formula	symmetry	measured	functional	remark	theoretical direct band gap [eV]
Ra2SrMoO6	I4/m	-	DFT (r2SCAN)	-	2.59
Ba2NCl	R-3m	-	hybrid DFT (HSE06)	-	1.89
InSbSe3	R3m	InSbSe3 (Pnma): band gap = 0.92 eV (optical measurement)	hybrid DFT (HSE06)	-	1.06
AgBiCdSe3	C2/m	-	hybrid DFT (HSE06)	-	1.36
As8O11	P1	-	DFT (r2SCAN)	-	3.05
RaSiCl6	R-3m	-	DFT (r2SCAN)	-	3.03
KLiTe	P4/nmm	-	r²SCAN+rVV10	-	3.11
CsAuTeO5	C2/m	-	hybrid DFT (HSE06)	-	4.17
Si2H2Te	P2_1/m	-	hybrid DFT (HSE06)	-	2.12
Cs8Mn2S9	P1	-	DFT (r2SCAN)	-	1.68
HT-clinoenstatite MgSiO3	-	MgSiO3 (enstatite, Pbca): band gap = 8.8 eV (300 K, normal-incidence specular reflectance)	DFT (PBE)	-	4.71
Cr2S3	R-3c	Cr2S3 (R-3): band gap = 0.98 eV (powder, UV-Vis absorption)	DFT (r2SCAN)	-	1.00
Na3Mg2Cd4P5	P3m1	-	hybrid DFT (HSE06)	-	0.35
Ba5Sb3Cl	P6_3/mcm	-	DFT (PBE)	-	0.26
CaSO4	Cmcm	-	DFT (PBE)	-	6.39
Tl2InBSe6	P1	-	hybrid DFT (HSE06)	-	2.13
NaLiBe2F6	C2/c	-	hybrid DFT (HSE06)	-	10.32
CdMn4Se5	I-4	-	hybrid DFT (HSE06)	-	2.91
FeO3F2	P6_3/mmc	-	hybrid DFT (HSE06)	-	1.07
Ti2OF5	Imm2	-	r²SCAN+U	-	0.56
SbI3	Immm	SbI3 (R-3): band gap = 2.3 eV	rev-vdW-DF2	-	0.35
BaSc2ZrTe6	P312	-	hybrid DFT (HSE06)	-	1.38
RbNa2AgO2	Pnnm	-	hybrid DFT (HSE06)	-	3.27
Tl3AlF6	R-3	-	r²SCAN+rVV10	-	4.42
Na3Mn2FeSb3	Cmme	-	DFT (r2SCAN)	-	0.65
NaCaBi	F-43m	-	hybrid DFT (HSE06)	-	1.56
Sr2YSbO6	R-3	-	DFT (r2SCAN)	-	4.94
AlTeI7	P-1	-	hybrid DFT (HSE06)	-	2.19
Ba2PrNbO6	P2_1/c	-	r²SCANh	4f levels left out	4.45
TlRa2Br5	I4/mcm	-	hybrid DFT (HSE06)	-	4.69
Ba3MnTc2O9	R3m	-	r²SCAN+U	-	1.11
CsBaAuGe4	P2_1/m	-	r²SCAN+rVV10	-	0.63